We ran DFT (r2SCAN) on Se1 Zr1 (space group P63/mmc) and found that its (ρλ)_max (worst transport axis) is 25.1 ×10⁻¹⁶ Ω m².
We ran DFT (r2SCAN) on As2 Cr3 O2 Sr2 (space group I-4m2) (-1% biaxial strain in the (001) plane) and found that its density of states within about 0.2 eV of the Fermi energy is 0.358 states/eV per atom, its spin polarization near the Fermi level is 23.39 %, its maximum site-projected spin moment is 3.305 μB, its strain energy is 2.206 meV per atom and its direction-averaged in-plane stress σip (positive for tension) is -1.989 GPa. Experiment gives unstrained As2 Cr3 O2 Sr2 (I4/mmm) an ordered moment of 3.34 μB (for Cr, neutron powder diffraction).